| Crystal | Space group | Case | Method | Remark | Result | expt. |
|---|---|---|---|---|---|---|
| LiNi3 | Pm-3m | - | r2SCAN meta-GGA | - | average volume per atom 11 Å3/atom | - |
| Rb2Se3 | Cmc21 | - | HSE06 hybrid DFT | - | calculated direct band gap 1.68 eV | - |
| potassium metavanadate | P4mm | - | r2SCAN+rVV10 | - | net magnetization 0.0 μB/atom | - |
| lithium oxide | P63/mmc | - | r2SCAN meta-GGA | - | net magnetization 0.0 μB/atom | - |
| cobalt hafnium silicide Co2HfSi2 | I4/mmm | - | PET-OMAD-S (machine-learned potential) | - | isotropic shear modulus μ (Hill approximation) 103.6 GPa; Young's modulus (Voigt–Reuss–Hill average) 262.7 GPa; elastic stiffness coefficient c11 291.5 GPa; elastic stiffness coefficient c12 138.7 GPa; elastic stiffness coefficient c13 129.3 GPa; elastic stiffness coefficient c33 323.5 GPa | - |
| NaSiO3H | P1 | - | a switching path (energies and Berry phases in r2SCAN+rVV10) | - | intrinsic coercive electric field Ec 989.1 MV/cm | - |
| Ac2IrTl4In4 | P4/mmm | - | linear response in PBEsol | - | λep 0.43 | - |
| zirconium titanium silicide ZrTiSi2 | Pmc21 | neutral Ti_Zr defect, 32-atom cell, from the pure elements | DFT (PBEsol) | - | E_f 0.3 eV | - |
| MnPdBi | F-43m | - | r2SCAN meta-GGA | - | mass per unit volume 9.52 g/cc; E_hull (compound itself excluded from the hull) 71 meV per atom; cohesive energy (E_coh) 3.50 eV/atom; density of states at the Fermi level 0.29 per eV per atom | - |
| magnesium vanadium oxide MgVO3 | Cmcm | - | DFT (PBE) | - | calculated band-gap energy 1.2 eV | - |
| Sm2AlGe2 | Immm | - | PET-OMat, quasi-harmonic to first order, on a structure that the potential relaxed and DFT didn't | - | αL (directional avg., 300 K, ML potential) 16.0 ppm/K; a-axis CTE at 300 K (MLIP) 16.5 ppm/K; coefficient of thermal expansion in the b direction at 300 K calculated with a machine learning interatomic potential 25.1 ppm/K; αc (300 K, MLIP) 6.3 ppm/K | - |
| α-diplatinum silicide | - | +1.12% shear strain between [100] and [001] | RPBE | - | D(E) averaged from about 0.2 eV below to about 0.2 eV above EF 0.258 states/eV per atom; Fermi velocity averaged over the Fermi surface 10.38 10⁵ m/s; strain-induced change in total energy 0.361 meV per atom; tangential stress 0.627 GPa | - |
| magnesium silver antimonide | F-43m | - | PET-OMAD-S (machine-learned potential) | - | average volume per atom 23 Å3/atom | MgAgSb (I-4c2): volume 22.27 Å³/atom (diffraction) |
| potassium titanium selenide K4TiSe4 | Pnma | - | r2SCAN+rVV10 with independent particles and HSE06's gap, where absorption reaches 1 per μm | by direct transitions alone, 0.10 eV above the indirect gap | optical absorption edge taken at α = 1 μm⁻¹ 3.27 eV | - |
| L12 SnPt3 | - | +1% biaxial strain in the (001) plane | DFT (PBEsol) | - | average volume per atom 16 Å3/atom | unstrained SnPt3 (Pm-3m): volume 16.00 Å³/atom (diffraction) |
| NbIr intermetallic | Pmma | - | DFT-LDA | - | average volume per atom 15 Å3/atom | NbIr (P4/mmm): volume 15.67 Å³/atom (diffraction) |
| potassium pyrosulfate | Cm | - | DFT (PBE) | - | mass per unit volume 1.91 g/cc; cohesive energy (E_coh) 4.35 eV/atom | K2S2O7 (monoclinic, C2/c): density 2.512 g/cm³ |
| niobium dioxide chloride | Pnma | - | r2SCAN+rVV10 | - | E_form -2.5 eV/atom | - |
| nickel silver germanide Ni2AgGe | Fm-3m | on the lattice of Ni2AgSn | r2SCAN meta-GGA | - | calculated band-gap energy 0.0 eV | - |
| Li3Sb | Fm-3m | - | PBEsol+D3(BJ) | - | mh* (harmonic average over directions) 0.261 m0 | - |
| Fe6CuGa | Fm-3m | - | r2SCAN meta-GGA | - | mass per unit volume 8.13 g/cc; E_hull (compound itself excluded from the hull) 65 meV per atom; cohesive energy (E_coh) 4.34 eV/atom; density of states at the Fermi level 0.72 per eV per atom | - |
| Ba2SrP2O8 | R-3m | - | r2SCAN+rVV10 | - | net magnetization 0.0 μB/atom | - |
| LiPd intermetallic | R-3m | - | r2SCAN meta-GGA | - | mass per unit volume 6.86 g/cc; E_hull (compound itself excluded from the hull) -47 meV per atom; cohesive energy (E_coh) 3.25 eV/atom; density of states at the Fermi level 0.27 per eV per atom | - |
| palladium platinum arsenide PdPtAs4 | P-1 | 1 + 1 superlattice | DFT (PBEsol) | doubtful | ε∞ (isotropic average) 27.40; polarization-averaged long-wavelength refractive index 5.235 | - |